[r²SCAN+rVV10] B6P(10-11) [R-3m] deposited on NiO(100) [Fm-3m]: work of separation (WoS) = 1.38 J/m2, shortest interatomic distance across the interface = 2.17 Å, potential step due to the interface dipole = 0.91 eV
[r²SCAN shifted to the HSE06 gap] Li4YPu3S8 (R-3m, no. 166): ordinary refractive index at 589 nm = 3.02, refractive index n_c at 589 nm = 2.48
[HSEsol] Ruddlesden-Popper Ca3Ti2O7: calculated E_g (direct) = 4.11 eV, ρ = 3.93 g/cc, energy relative to the most stable decomposition products = 7 meV atom⁻¹; vs observed: band gap = 3.94 eV (single crystal, 300 K, optical absorption), density = 3.75 g/cm³ (annealed at 1200 C)
[r²SCAN+rVV10] CrSbSe4 (C2/m, no. 12): Fermi-level density of states g(E_F) in the presence of SOC = 0.19 per eV per atom
[r²SCAN+U] ZnVO3 (Pnma), at 300 K: heat-carrier mean free path (median) = 15 nm, median velocity of the phonons responsible for heat conduction = 3.4 km s⁻¹, median τ of heat-carrying phonons = 4.4 ps
[B3PW91] MgTiN2 (R-3m, no. 166), at 1.5 gigapascals: calculated min. direct gap = 2.918 eV
[r2SCAN] Sr2NbN3 (C2/c, no. 15), Ta_{Nb}, site fraction 1/4: substitution energy = -0.37 eV
[HSE06] Ge-I, Bi_{Ge}–Ga_{Ge} pair: magnetic moment (q = 0) = 0 μ_B
[HSE06] RbPb2Ta3O10 (P4/mmm, no. 123): calculated E_g (direct) = 4.11 eV, calculated energy gap including spin-orbit interaction = 3.13 eV, calculated minimum direct band gap with spin-orbit coupling = 4.08 eV
[r2SCAN] KSi2BO6 (P212121, no. 19): modulus of rigidity = 52.4 GPa, Young modulus = 122 GPa, Poisson ratio = 0.17, ρ = 2.74 g/cc, K = 61.0 GPa, universal anisotropy factor A_U = 0.15
[r2SCAN] HgCu4 (I4/m, no. 87), uniaxially strained by +2% along [110], zero transverse strain: average nearest-neighbor distance = 2.577 Å, smallest first-neighbour distance of copper = 2.548 Å, maximum first-shell bond length around copper = 2.844 Å
[r2SCAN] AuIn4 (Ccce, no. 68): ρλ along the worst axis = 15.7 ×10⁻¹⁶ Ω m²
[r2SCAN] Mo2GaB (P63/mmc): ρλ along the worst axis = 19.8 ×10⁻¹⁶ Ω m²
[PBEsol] AgAlTe2 (Amm2, no. 38): lowest ω_opt(Γ) (< 0 if imaginary) = 16.72 cm-1, R at 589 nm = 31.65 %, optical constant n at 589 nm = 3.421, optical extinction coefficient at a wavelength of 589 nm = 0.691, optical constant n at 193 nm = 1.261, optical extinction coefficient at a wavelength of 193 nm = 2.085
[CCSD(T) embedded in RPA+] zinc blende BN, Si diffusing interstitially, neutral (remark: At the highest saddle the closed shell isn't the lowest electronic state; r2SCAN's value in the smaller cell, where this and the later corrections are taken, differs from the larger cell's by 0.22 eV; this method missed its lab check): migration barrier in all three dimensions = 6.12 eV
[r2SCAN] Y4MnS7 (Cm): valence-band hole effective mass at an angle of 17° to the reciprocal axis c* = 1.2 m_e, effective mass of holes in the b direction = 5.3 m_e, effective hole mass along a direction 17° from the a axis = 25 m_e